When HfRuRh2 (P3121) is calculated with r2SCAN meta-GGA, the calculated density is 13.39 g/cm^3, the E_hull (compound itself excluded from the hull) is 93 meV per atom, the cohesive energy of the solid is 6.46 eV per atom and the D(E_F) is 1.14 per eV per atom.
We ran PBEsol, Reuss's bound at 300 K on scheelite-type LuPO4 and found that its PBEsol Reuss bulk modulus K_R at 300 K is 167 GPa. In the lab, LuPO4 (I41/amd) shows a bulk modulus of 169.3 GPa (Hill average of elastic constants measured by Brillouin scattering).
When Ba(N3)2 (C2/m) is calculated with DD-r2SCANH with spin-orbit coupling, the calculated band gap is 5.56 eV.
We ran r2SCAN+U on Li5Ni2F12 (R3) and found that its calculated density is 3.48 g/cm^3.
When Mg3WN4 (P2/c) is calculated with r2SCAN meta-GGA, the average volume per atom is 10.2 Å³/atom.
We ran PET-MAD-S 1.6 (machine-learned potential) on GaAl2AsSb2 (Cm) and found that its Debye characteristic temperature from elastic data is 292.9 K.
We ran HSE06 hybrid DFT on NaBaV3O9 (P-6c2) and found that its calculated direct band gap is 4.63 eV.
We ran r2SCAN meta-GGA on KCo2As2 (I4/mmm) and found that its heat of formation is -0.37 eV per atom.
We ran HSE06@PBE on the (010) Pb2SnSe2Te surface (Imm2) (9.3 Å thick film) and found that its surface ionization potential (IP) is 4.37 eV.
We ran HSE06 hybrid DFT on CuSiPS (Pca21) and found that its calculated direct band gap is 2.26 eV.
We ran GFN1-xTB (tight binding) on Si6Ge5Sn (P3m1) (uniaxial strain ε = -2% along [0001]) and found that its mean density of states in a window of roughly ±0.4 eV centred on E_F is 0.099 states/eV per atom.
We ran HSE06 hybrid DFT on Cs3YBi2 (Ibam) and found that its calculated direct band gap is 0.96 eV.
When TiAl3-type TaGa3 is calculated with vdW-DF, the mean density of states in a window of roughly ±0.2 eV centred on E_F is 0.253 states/eV per atom.
We ran DFT-LDA on BGaP2 (P-4m2) and found that its incompressibility is 124 GPa.
We ran GGA-PBEsol on PaTe2 (P-3m1) (remark: the magnetic order is undecided) and found that its magnetic moment per atom is 0.33 μ_B/atom.
We ran r2SCAN+rVV10 on GeH3AsO6 (P63) and found that its heat of formation is -1.34 eV per atom.
When HfZrNb2N4 (Cmmm) is calculated with PET-OMat-S (machine-learned potential), the average volume per atom is 11.5 Å³/atom.
We ran GGA-PBEsol on B2NAs (P-4m2) (uniaxial strain ε = +1.5% along [110]) (remark: without LO-TO splitting) and found that its ω_max(Γ) is 830 cm⁻¹.
When CsNaPdC2 (Pmm2) is calculated with r2SCAN meta-GGA, the calculated density is 3.61 g/cm^3 and the cohesive energy of the solid is 4.17 eV per atom.
When B2NP (I-42d) ((110) plane strained biaxially by +1%) is calculated with GGA-PBEsol, the conduction-band effective mass is 0.34 m₀.
We ran GGA-PBE on LiScFe2O4 (P4/mmm) and found that its magnetic moment per atom is 0.70 μ_B/atom.
When Sc3B5C (P-62m) is calculated with r2SCAN meta-GGA, the calculated density is 3.84 g/cm^3, the E_hull (compound itself excluded from the hull) is -12 meV per atom, the cohesive energy of the solid is 6.48 eV per atom and the D(E_F) is 0.26 per eV per atom.
When Cu2HgIn3 (Pmma) is calculated with r2SCAN meta-GGA, the calculated density is 9.02 g/cm^3, the E_hull (compound itself excluded from the hull) is 38 meV per atom, the cohesive energy of the solid is 2.60 eV per atom and the D(E_F) is 0.34 per eV per atom.
We ran HSE06@PBE on beta-SrCN2 (R-3m) (+1.6% (0001) biaxial strain, out-of-plane dimension fixed) and found that its calculated E_g^dir is 5.283 eV.